Computed values

HSE06 predicts that Ag5In2F12 (C2/m) has a sizes of the largest moments within atomic spheres (Ag) of 0.52 μB.
r2SCAN gives a (210)-oriented surface of Ti2VIn (Fm-3m, no. 225) a surface energy of 1.76 J/m².
r²SCAN with HSE06 band edges gives Si on Al's site in AgZn2AlSe4 (I-42m) (in the growth that favours it most) (remark: further charges may be stable) a formation energy with Fermi level at valence band top (charge +1) of -0.72 eV and a formation energy with Fermi level at valence band top (charge -1) of 3.80 eV.
vdW-DF3-opt1 gives CsNaSe (P-6m2, no. 187) a lowest optical phonon at the zone centre (negative if imaginary) of 58.53 cm⁻¹.
r2SCAN predicts that HfIrAuIn (F-43m, no. 216) (constrained to the HfIrCuIn lattice) has a mean distance to the nearest neighbour of 2.788 Å and a mean distance from the Au site to its 8 nearest neighbours of 2.788 Å.
a dielectric-dependent hybrid + SOC gives the SrHfO3/KTa0.75Nb0.25O3 heterojunction on a (001) NdScO3 substrate a hole barrier from the first layer into the second of -0.374 eV, a theoretical first layer's gap of 6.32 eV and a theoretical second layer's gap of 3.40 eV.
r2SCAN predicts that Zr2PtGa8 (P4/mmm) has a plasma frequency of 4.75 eV, a rms Fermi velocity of 7.33 ×10⁵ m/s, a resistivity times mean free path of 16.8 ×10⁻¹⁶ Ω m², a lowest plasma frequency of 3.38 eV, a highest plasma frequency of 5.31 eV and a resistivity times mean free path along best axis of 13.7 ×10⁻¹⁶ Ω m².
Measurements on bulk LuVO4 (I41/amd) find a band gap of 3.87 eV (luminescence excitation spectra). HSE06 predicts that a (001)-oriented surface of LuVO4 (P2/c, no. 13) (film thickness 10.1 Å) has a theoretical band gap of 3.83 eV.